## GeSi₃ (No. 160)
DFT-PBEsol results
lattice parameter along the a axis: 3.880 angstrom
lattice parameter c: 19.00 angstrom
density ρ: 3.155 g cm⁻³
average nearest-neighbor distance: 2.363 angstrom

## AlInPAs (No. 156)
DFT-PBEsol results
lattice parameter along the a axis: 4.079 angstrom
lattice parameter c: 6.695 angstrom
density ρ: 4.265 g cm⁻³
average nearest-neighbor distance: 2.436 angstrom
shortest As–neighbor distance in the first coordination shell: 2.483 angstrom
maximum distance from As to its first-shell neighbors: 2.633 angstrom

## GaBP₂ (No. 156), pressurized to 6 GPa
DFT-PBEsol results
lattice parameter along the a axis: 3.425 angstrom
lattice parameter c: 5.833 angstrom
density ρ: 3.993 g cm⁻³
average nearest-neighbor distance: 2.045 angstrom
shortest Ga–neighbor distance in the first coordination shell: 2.218 angstrom
maximum distance from Ga to its first-shell neighbors: 2.292 angstrom

## GeAs₂S₂Te₂ (No. 160)
rev-vdW-DF2 results
lattice parameter along the a axis: 3.887 angstrom
lattice parameter c: 38.16 angstrom
density ρ: 5.406 g cm⁻³
average nearest-neighbor distance: 2.698 angstrom

## Zn₂STe (No. 156), biaxial ε_∥ = -1%, (0001) plane
DFT-PBEsol results
lattice parameter along the a axis: 3.995 angstrom
lattice parameter c: 6.684 angstrom
density ρ: 5.219 g cm⁻³
average nearest-neighbor distance: 2.390 angstrom
shortest Te–neighbor distance in the first coordination shell: 2.552 angstrom
maximum distance from Te to its first-shell neighbors: 2.628 angstrom

## fluorite-type SrCl2 (Fm-3m), at 1 GPa
DFT-PBEsol results
lattice parameter along the a axis: 6.857 angstrom
density ρ: 3.265 g cm⁻³
average nearest-neighbor distance: 2.969 angstrom
shortest Sr–neighbor distance in the first coordination shell: 2.969 angstrom
maximum distance from Sr to its first-shell neighbors: 2.969 angstrom
volume change: -2.454 %
measured: SrCl2 (CaF2 type, Fm-3m) at ambient pressure: a = 6.99 Å; SrCl2 (fluorite, Fm-3m) at ambient pressure: density 3.052 g/cm³ (300 K, X-ray density)

## YScO₃ (No. 161)
DFT-PBEsol results
lattice parameter along the a axis: 5.541 angstrom
lattice parameter c: 14.29 angstrom

## Na₂KSb (No. 225)
DFT-PBEsol results
lattice parameter along the a axis: 7.686 angstrom
density ρ: 3.025 g cm⁻³
average nearest-neighbor distance: 3.328 angstrom
shortest K–neighbor distance in the first coordination shell: 3.328 angstrom
maximum distance from K to its first-shell neighbors: 3.328 angstrom
measured: a = 7.727 Å (X-ray diffraction)

## calcium chloride (No. 225)
DFT-PBEsol results
lattice parameter along the a axis: 6.624 angstrom
density ρ: 2.536 g cm⁻³
average nearest-neighbor distance: 2.868 angstrom
smallest interatomic separation: 2.868 angstrom
measured: CaCl2 (Pnnm): density 2.15 g/cm³ (given as specific gravity)

## zinc-blende SiGe (F-43m)
DFT-PBEsol results
lattice parameter along the a axis: 5.538 angstrom
density ρ: 3.939 g cm⁻³
average nearest-neighbor distance: 2.398 angstrom
shortest Ge–neighbor distance in the first coordination shell: 2.398 angstrom
maximum distance from Ge to its first-shell neighbors: 2.398 angstrom

## AlB2-type yttrium diboride, pressurized to 12 GPa
DFT-PBEsol results
lattice parameter along the a axis: 3.205 angstrom
lattice parameter c: 3.747 angstrom
density ρ: 5.506 g cm⁻³
average nearest-neighbor distance: 2.111 angstrom
shortest B–neighbor distance in the first coordination shell: 1.850 angstrom
maximum distance from B to its first-shell neighbors: 1.850 angstrom
measured: YB2 (AlB2 type, P6/mmm) at ambient pressure: a = 3.304, c = 3.846 Å, density 5.05 g/cm³ (calculated from the unit cell)

## A-type yttria
DFT-PBE results
lattice parameter along the a axis: 3.670 angstrom
lattice parameter c: 5.898 angstrom
density ρ: 5.451 g cm⁻³
average nearest-neighbor distance: 2.280 angstrom
average distance from Y to its 7 nearest neighbors: 2.385 angstrom
measured: Y2O3 (Ia-3): density 5.045 g/cm³ (single crystal, 295 K)

## Zr₂HfCo₆Si₆ (No. 12), biaxial ε_∥ = +2%, (100) plane
DFT-PBE results
lattice parameter along the a axis: 10.23 angstrom
lattice constant b: 3.813 angstrom
lattice parameter c: 11.44 angstrom
density ρ: 7.085 g cm⁻³
average nearest-neighbor distance: 2.387 angstrom
shortest Co–neighbor distance in the first coordination shell: 2.247 angstrom

## ZnMgO₂ (No. 187), biaxial ε_∥ = -1%, (0001) plane
DFT-PBEsol results
lattice parameter along the a axis: 3.437 angstrom
lattice parameter c: 4.322 angstrom
density ρ: 4.571 g cm⁻³
average nearest-neighbor distance: 1.984 angstrom
shortest Mg–neighbor distance in the first coordination shell: 1.984 angstrom
maximum distance from Mg to its first-shell neighbors: 2.161 angstrom

## chalcopyrite CdGeAs2 (I-42d)
DFT-PBEsol results
lattice parameter along the a axis: 5.951 angstrom
lattice parameter c: 11.32 angstrom
density ρ: 5.547 g cm⁻³
average nearest-neighbor distance: 2.494 angstrom
measured: a = 5.943, c = 11.217 Å (chalcopyrite, 298 K), density 5.6 g/cm³ (chalcopyrite, pycnometric)

## L21 AlRu₂Nb
DFT-PBEsol results
lattice parameter along the a axis: 6.123 angstrom
density ρ: 9.316 g cm⁻³
average nearest-neighbor distance: 2.652 angstrom
shortest Nb–neighbor distance in the first coordination shell: 2.652 angstrom
maximum distance from Nb to its first-shell neighbors: 2.652 angstrom
measured: a = 6.135 Å (diffraction)

## Nb₃TaSe₈ (No. 10)
DFT-r2SCAN results
lattice parameter along the a axis: 5.885 angstrom
lattice constant b: 3.491 angstrom
lattice parameter c: 13.13 angstrom
density ρ: 6.720 g cm⁻³
average nearest-neighbor distance: 2.559 angstrom
cell angle beta (conventional cell): 90.09 °

## Cu₂BaS₂ (No. 139)
DFT-r2SCAN results
lattice parameter along the a axis: 3.888 angstrom
lattice parameter c: 12.63 angstrom
density ρ: 5.714 g cm⁻³
average nearest-neighbor distance: 2.565 angstrom
measured: a = 3.91 Å

## antifluorite K2PtCl6 (Fm-3m)
DFT-r2SCAN results
lattice parameter along the a axis: 9.783 angstrom
density ρ: 3.447 g cm⁻³
average nearest-neighbor distance: 2.581 angstrom
measured: a = 9.755 Å (K2PtCl6 type, X-ray diffraction), density 3.5 g/cm³ (cubic, 298 K)

## ZnCdSe₂ (No. 115)
DFT-PBEsol results
lattice parameter along the a axis: 4.125 angstrom
lattice parameter c: 5.919 angstrom
density ρ: 5.536 g cm⁻³
average nearest-neighbor distance: 2.500 angstrom

## 4H-germanium
DFT-PBE results
lattice parameter along the a axis: 4.077 angstrom
lattice parameter c: 13.33 angstrom
measured: a = 3.99, c = 13.107 Å (4-layer polytype, powder X-ray diffraction refinement)

## fluorite strontium fluoride (No. 225)
DFT (LDA) results
lattice parameter along the a axis: 5.670 angstrom
density ρ: 4.576 g cm⁻³
average nearest-neighbor distance: 2.455 angstrom
smallest interatomic separation: 2.455 angstrom
measured: a = 5.81 Å (fluorite), density 4.18 g/cm³ (CaF2 type)

## Mg3Sb2 (P-3m1)
DFT-PBEsol results
lattice parameter along the a axis: 4.554 angstrom
lattice parameter c: 7.187 angstrom
density ρ: 4.070 g cm⁻³
average nearest-neighbor distance: 2.877 angstrom
measured: a = 4.573, c = 7.229 Å (trigonal A-type La2O3 structure, 298 K), density 4.088 g/cm³ (298 K)

## Ru₂LaSi₂ (No. 139)
DFT-PBEsol results
lattice parameter along the a axis: 4.198 angstrom
lattice parameter c: 9.846 angstrom
density ρ: 7.601 g cm⁻³
average nearest-neighbor distance: 2.545 angstrom
measured: a = 4.22, c = 9.951 Å (diffraction)